First-principles data

AlB2-type CrB2 (P6/mmm), (11-20) surface, 5.9 Å film | r²SCAN+rVV10 (remark: doubtful: it includes the strain energy of another functional's geometry) | surface energy per unit area 3.16 J/m^2
trigonal molybdenum sulfoselenide (P-3m1, #164) | r²SCAN+rVV10 | C11 204 GPa | C12 54.2 GPa | C13 14.2 GPa | C33 38.7 GPa | C44 8.2 GPa | C14 -0.5 GPa
monoclinic Ag2CdP2S6 (C2/c, #15), two-dimensional crystal, 2-layer | HSE03 | calculated band-gap energy 2.84 eV [experiment: bulk Ag2CdP2S6 (C2/c): band gap = 2.49 eV (298 K, diffuse reflectance)]
hexagonal zirconium monotelluride (P-6m2, #187), single arsenic impurity atom | DFT (r2SCAN) (remark: it replaces Te; with a chemical potential of -1.75 eV for the replaced atom) | heat of solution with respect to the pure elemental solute -2.15 eV
NiIr4In5 (P4/mmm) | DFT (r2SCAN) | Ni 3d PDOS at EF (states/eV/Ni atom) 0.49 | Ir 5d PDOS at EF (states/eV/Ir atom) 0.47 | In 5s PDOS at EF (states/eV/In atom) 0.025 | In 5p PDOS at EF (states/eV/In atom) 0.16
orthorhombic Ti4Cr2Ge5 (Ibam, #72) | PBEsol+DMFT at 600 K with a fixed double counting | magnetic-ion PDOS normalized to the total DOS at the poorer DMFT gap edge (0 when the gap is absent or determined by a wide band) 0.00 %
monoclinic ordered PtGe0.5Si0.5 (P2_1/c, #14), (100)-oriented surface, slab: large | BEEF-vdW, on RPBE's structures | E_ads(H) from BEEF-vdW 0.11 eV | E_ads of CO (BEEF-vdW) -0.31 eV | ΔE_H* − ΔE_CO* (BEEF-vdW) 0.42 eV
tetragonal La2PdAu3Ga4 (P-4m2, #115) | DFT (r2SCAN) | electronic density of states at the Fermi level N(EF) 0.49 per eV per atom
WB2(0001)/InGaN2(100) [wurtzite (11-20)] interface | r²SCAN+rVV10 with HSE06 band edges (remark: this method failed a lab check: a barrier's change between two metals on one substrate) | n-type SBH -0.160 eV | p-type SBH 1.75 eV
orthorhombic CaAuP (Pnma, #62) | DFT (r2SCAN) | VB1–VB2 splitting 0.00 eV
rhombohedral La2FeTe (R-3m, #166) | hybrid DFT (HSE06) | elastic constant C13 35.56 GPa | elastic constant C33 72.42 GPa | elastic constant C44 31.44 GPa | maximum spin magnetic moment on a single atom 2.611 μB | Poisson's ratio (Hill) 0.307 | polycrystalline longitudinal elastic wave velocity vl 3.443 km/s
orthorhombic Ca2Au3As (Fmmm, #69) | DFT (r2SCAN) | ρλ figure of merit along the worst transport axis 141 ×10⁻¹⁶ Ω m²
Ba3Al3N5 (P-1) | hybrid DFT (HSE06) | calculated min. direct gap 2.93 eV | calculated electronic band gap Eg with SOC included 2.79 eV
C15H14O6 (P21) | r²SCAN + SOC | energy separation of the spin-split valence bands 2 meV | CB spin splitting 0.00 meV
triclinic BaMgMoO5 (P-1, #2) | DFT (r2SCAN) | volume per atom 15.5 Å3/atom
orthorhombic BaSrPdSi3 (Fmmm, #69) | DFT (r2SCAN) | abs. cross section per particle volume (small sphere in water, 400–700 nm) 14 μm²/μm³ | abs. cross section per particle volume (small sphere in water, 700–1350 nm) 8.1 μm²/μm³
monoclinic B2NAs (C2, #5), two-dimensional crystal, 2-layer | HSE06@PBE | surface EA 3.36 eV
monoclinic WRh2Pt4 (C2/m, #12) | DFT (r2SCAN) | calculated electronic band gap Eg with SOC included 0.00 eV
rhombohedral Na9Fe4VMo5O28 (R3m, #160) | r²SCAN+U | magnetic moment 0.00 μ_B/atom
hexagonal Na3Sr3Sb2Bi (P-62m, #189) | hybrid DFT (HSE06) | calculated band-gap energy 1.19 eV
tetragonal Ba2OTe (P4/nmm, #129) | DFT (r2SCAN) | magnetic moment 0.00 μ_B/atom
corundum-type vanadium trioxide (R-3c, #167) | r²SCAN+D4 | elastic constant C33 365 GPa | elastic constant C44 99.5 GPa | elastic constant C66 92.9 GPa [experiment: C33 = 332 GPa (trigonal, single crystal, 293 K, ultrasonic), C44 = 80 GPa (high-temperature metallic phase, 273 K)]
Ge5Te6 (C2/m) | r²SCAN+rVV10 | C11 73.2 GPa | C12 30.0 GPa | C13 39.3 GPa | C22 61.1 GPa | C23 30.5 GPa | C33 64.9 GPa
tetragonal LiAg2SbS4 (I-4, #82), +1% strain along [110], no Poisson relaxation | DFT-PBEsol | strain energy Es 0.524 meV/atom | σ (uniaxial, tension positive) 0.740 GPa
cubic Ag7AsS6 (P2_13, #198) | MS2 | lattice parameter a 10.432 Å [experiment: a = 10.475 Å (diffraction)]
orthorhombic magnesium orthovanadate (Cmce, #64) | DFT-PBEsol | lattice parameter a 6.042 Å | lattice constant b 11.43 Å | c-axis length 8.301 Å [experiment: a = 6.065, b = 11.442, c = 8.316 Å (orthorhombic, powder XRD, on the paper's own axes)]
RbKZn2P2 (P-3m1) | DFT (r2SCAN) | r2SCAN gap without SOC 1.24 eV
V3Sb(100) on an Au(110) substrate, coincidence cell 4 | r²SCAN+rVV10 | interface separation energy 3.16 J/m^2 | minimum interfacial distance 2.57 Å | work function of the film minus that of the substrate -1.36 eV
hexagonal RhAl3 (P6_3/mmc, #194) | DFT-PBEsol | min. optical phonon freq. at Γ (imag. as negative) 86.82 cm^-1 | reflectance (589 nm) 45.22 % | n at 589 nm 3.574 | k at 589 nm 2.275 | k at 193 nm 2.864
cubic Mg4P6N12S (I-43m, #217) | DFT (r2SCAN) | conduction-band effective mass 0.50 m_e
rhombohedral silicon(IV) oxide (R-3c, #167) | hybrid DFT (HSE06) | calculated min. direct gap 7.74 eV [experiment: SiO2 (P42/mnm): optical gap = 8.75 eV (single crystal, 290 K, optical absorption threshold)]
Sc3In2 (R-3m) | DFT (r2SCAN) | rigidity modulus 41.3 GPa | Young modulus 104 GPa | lateral contraction ratio ν 0.25 | crystal density 5.28 g cm⁻³ | hydrostatic bulk modulus 70.1 GPa | universal anisotropy factor AU 1.9